At the r2SCAN meta-GGA level, Ti2TaVN2 (P4mm) shows a density of states within about 0.4 eV of the Fermi energy of 0.494 states/eV per atom. According to r2SCAN meta-GGA, HfPd₂Cu (P4/mmm, tetragonal) has a volume per atom of 16 Å³/atom. At the r2SCAN meta-GGA level, Be₂(BO₃)Cl (R-3c, rhombohedral) shows an energy above the hull (EAH) of 0.0 meV per atom, a crystal binding energy relative to isolated atoms of 5.98 eV atom⁻¹ and a mass per unit volume of 2.11 g/cm3. At the r2SCAN meta-GGA level, Sc4Co2Ni (R-3m) shows a mean net atomic charge of Sc from Bader analysis of 1.36 e, a mean net atomic charge of Co from Bader analysis of -2.01 e and a mean net atomic charge of Ni from Bader analysis of -1.41 e. At the r²SCAN+rVV10 level, an I-42d CuAlS₂ (103)/I-42d CuInS₂ (103) junction shows an interface separation work (W_sep) of 1.83 J/m², a shortest interatomic distance across the interface of 2.27 Å and a potential energy step across the interfacial dipole layer of -0.05 eV. According to r²SCAN+rVV10, K₃Tm₂SbTe₆ (C2/m, monoclinic) has a volume per atom of 34 Å³/atom. At the r2SCAN meta-GGA level, TiO₂(B) (C2/m, monoclinic) shows a G-modulus of 67 GPa and a tensile modulus of 182 GPa. Experiment gives TiO2 (rutile, P42/mnm) a Young's modulus of 283 GPa (ceramic). Experiment gives TiO2 (tetragonal) a shear modulus of 113 GPa (293 K, polycrystal average from single-crystal data). According to r2SCAN meta-GGA, TaNb2Fe (I4/mmm) has a magnetic moment per atom of 0.0 μ_B/atom. At the r2SCAN meta-GGA level, Au₂CdSiSeTe₃ (Cm, monoclinic) shows a CBM effective mass of 0.08 mₑ. According to HSE06 hybrid DFT, chalcopyrite CuBS₂ has a computed bandgap energy of 2.8 eV. When it is measured, the band gap is 3.61 eV (powder, UV-Vis diffuse reflectance). At the HSE06 hybrid DFT level, In₅Se₈ (F-43m, cubic) shows a computed bandgap energy of 0.0 eV. At the r2SCAN meta-GGA level, TiV₂Rh₉ (P4/mmm, tetragonal) shows a mean net atomic charge of Ti from Bader analysis of 1.56 e, a mean net atomic charge of V from Bader analysis of 1.30 e and a mean net atomic charge of Rh from Bader analysis of -0.46 e. According to CHGNet 0.3.0+D3(BJ) (machine-learned potential), LiHgBr₃ (C2/m, monoclinic) (+1% biaxial strain in (001), no Poisson relaxation) has a lowest q = 0 optical phonon frequency ν_opt (minus sign if imaginary) of 16.32 cm⁻¹. At the PET-OMat-S (machine-learned potential) level, BeTe (F-43m, cubic) ([110] axis strained by -2.25%, remaining dimensions unchanged) shows a lowest q = 0 optical phonon frequency ν_opt (minus sign if imaginary) of 466.2 cm⁻¹. According to r²SCAN with HSE06 band edges, Mg on Al's site in Mg3Al2Si3O12 (Ia-3d) (remark: further charges may be stable) has an E_ZPL (electron capture, initial charge 0) of 5.47 eV, a structural relaxation energy after a defect of charge 0 captures an electron of 2.19 eV, an average phonon energy for electron capture in charge state 0 of 71 meV, a Huang–Rhys factor S (lower bound, electron capture, q = 0) of 30.7, a classical NMP barrier (e⁻ capture, initial charge state 0) of 1.23 eV and a peak photon energy emitted if electron capture by the 0 charge state is radiative of 3.28 eV. According to r²SCAN+rVV10, K2NaAgAl4S8 (P-1) has a mass per unit volume of 2.69 g/cm3, an E_compound − E_competing phases of 38 meV per atom and a crystal binding energy relative to isolated atoms of 4.17 eV atom⁻¹.